{"formula": "MnCo3Al2", "sg": "P-3m1", "case": "(10-11) surface, ending in Mn2Al over 3 Co and, on the other side, ending in 3 Co over 3 Al", "xc": "DFT-r2SCAN", "average surface formation energy [J/m²]": 2.76, "average isotropic surface stress (positive = tensile) [N/m]": 0.1}
{"formula": "RbAu(IO3)4", "sg": "C2", "xc": "DFT-r2SCAN", "⟨V_Bader⟩(Rb) [Å^3]": 25.2, "⟨V_Bader⟩(Au) [Å^3]": 19.1, "⟨V_Bader⟩(I) [Å^3]": 17.0, "⟨V_Bader⟩(O) [Å^3]": 15.7}
{"formula": "YSc2As3", "sg": "Immm", "xc": "DFT-r2SCAN", "electric field gradient (EFG) V_zz at yttrium nuclei [×10²¹ V/m²]": -1.97, "Y quadrupolar asymmetry parameter η_Q": 0.08, "electric field gradient (EFG) V_zz at scandium nuclei [×10²¹ V/m²]": 0.74, "Sc quadrupolar asymmetry parameter η_Q": 0.00, "magnitude of e²qQ/h at the Sc site [MHz]": 3.93, "highest NQR transition frequency for Sc [MHz]": 0.842}
{"formula": "ZrTiSi", "sg": "P31m", "case": "neutral Si on the Ti site (Si_Ti), 27-atom cell, from the pure elements", "xc": "DFT-r2SCAN", "formation energy [eV]": 0.91}
{"formula": "AuTi4N3", "sg": "P63/mmc", "xc": "DFT-r2SCAN", "partial DOS of Au 5d states at E_F per eV and Au atom": 0.11, "partial DOS of Ti 3d states at E_F per eV and Ti atom": 0.55, "partial DOS of N 2p states at E_F per eV and N atom": 0.051}
{"formula": "TiCu2Au", "sg": "Fm-3m", "xc": "DFT-r2SCAN", "minimum Cu–Au interatomic distance [Å]": 2.62, "minimum Ti–Cu interatomic distance [Å]": 2.62}
{"formula": "cubic Y2O3", "case": "Ge-vacancy pair (Ge_Y–V_Y)", "xc": "DFT-HSE06", "net magnetic moment of the defect with charge -2 [μB]": 0}
{"formula": "bilayer with phosphorene on top of MoSSe", "xc": "r²SCAN+rVV10", "interlayer adhesion energy [meV/Å^2]": 18.87, "vertical distance between the layers [Å]": 3.505, "interface dipole energy [eV]": 0.043}
{"formula": "NiPdAuZn", "sg": "F-43m", "xc": "DFT-r2SCAN", "λ_dip (reflectance) [nm]": 630, "reflectance at the local minimum of the reflection spectrum [%]": 51}
{"formula": "Sr2PtGe", "sg": "P21/m", "xc": "DFT-r2SCAN", "average imaginary part of the interband relative permittivity (800–2500 nm)": 18}
{"formula": "FeHf14ZrO32", "sg": "P1", "xc": "DFT-r2SCAN", "remark": "the magnetic order is undecided", "maximum on-site magnetic moment [μB]": 3.17, "magnetization [T]": 0.08, "energy gain of the FM state over the most stable alternative spin configuration [meV per magnetic atom]": 0.0}
{"formula": "Mg5Ga2", "sg": "Ibam", "xc": "DFT-r2SCAN", "free-carrier plasma frequency [eV]": 5.1, "Fermi-surface rms of the electron group velocity [×10⁶ m/s]": 0.78, "N(E_F) for both spins [per eV per atom]": 0.33, "λ_ep": 0.40, "λ_tr": 0.38, "median phonon energy weighted by α_tr²F(ω)/ω [meV]": 15}
{"formula": "spinel Mg2SiO4", "case": "(110) surface, terminated by a half-occupied layer of MgO2 over MgSiO2", "xc": "DFT-r2SCAN", "Mg surface-atom displacement along the outward normal, referenced to the slab center [Å]": 0.06}
{"formula": "YbAg2", "sg": "Fd-3m", "experimental value": "YbAg2 (Imma): volume 22.93 Å³/atom (diffraction)", "xc": "DFT-r2SCAN", "atomic volume [A^3/atom]": 21.1}
{"formula": "Pd2ZnIn4", "sg": "R-3m", "xc": "DFT-r2SCAN", "mean Bader effective charge Q_B of Pd [e]": -0.88, "mean Bader effective charge Q_B of Zn [e]": 0.05, "mean Bader effective charge Q_B of In [e]": 0.43}
{"formula": "Rb3Ca2F7", "sg": "I4/mmm", "xc": "DFT-r2SCAN", "electric field gradient (EFG) V_zz at calcium nuclei [×10²¹ V/m²]": -0.141, "Ca quadrupolar asymmetry parameter η_Q": 0.00, "magnitude of e²qQ/h at the Ca site [MHz]": 0.139, "highest NQR transition frequency for Ca [MHz]": 0.030}
{"formula": "Ag8CuNi", "sg": "Cmmm", "case": "-3% biaxial strain in the (001) plane", "xc": "PET-OMAD-S (machine-learned potential)", "min. optical phonon freq. at Γ (imag. as negative) [cm⁻¹]": 70.13}
{"formula": "MnS2", "sg": "P-3m1", "case": "+1.2% biaxial strain in the (0001) plane", "xc": "PBEsol+DMFT", "largest persistent d-electron local moment in the paramagnet [μB]": 2.865, "largest instantaneous d-shell moment m_inst [μB]": 3.149}
{"formula": "Rb2Cu2ThTe4", "sg": "C2/m", "xc": "r²SCAN+rVV10", "46 component of the elastic stiffness tensor in Voigt notation [GPa]": 2.9}
{"formula": "tetragonal In(101)/rhombohedral CuAlO2(11-20) junction, fit 3", "xc": "r²SCAN+rVV10", "remark": "this method failed a lab check: work of separation", "ideal work of separation [J/m²]": 0.764}
{"formula": "SrFeO3", "sg": "P21/m", "xc": "r²SCAN+U shifted to the HSE06 gap", "refractive index at 589 nm at 11° to the c axis": 2.01, "RI at 589 nm (along b)": 2.90, "real part of the refractive index at 589 nm with the electric field 32° off the a axis": 2.49}
{"formula": "CsReCl4", "sg": "Ama2", "xc": "DFT-HSE06", "theoretical bandgap energy [eV]": 1.81}
{"formula": "Y6CN2S2", "sg": "C2/m", "xc": "DFT-r2SCAN", "partial DOS of Y 4d states at E_F per eV and Y atom": 0.47, "partial DOS of C 2p states at E_F per eV and C atom": 0.076, "partial DOS of N 2p states at E_F per eV and N atom": 0.059, "partial DOS of S 3p states at E_F per eV and S atom": 0.039}
{"formula": "Ag2Zn3F8", "sg": "C2/m", "xc": "DFT-r2SCAN", "u_rms(Ag) along a at 298 K [Å]": 0.139, "rms displacement of Ag along the b axis at 298 K [Å]": 0.170, "root-mean-square displacement of silver along the c axis at 298 K [Å]": 0.173, "u_rms(Zn) along a at 298 K [Å]": 0.162, "rms displacement of Zn along the b axis at 298 K [Å]": 0.121, "root-mean-square displacement of zinc along the c axis at 298 K [Å]": 0.120}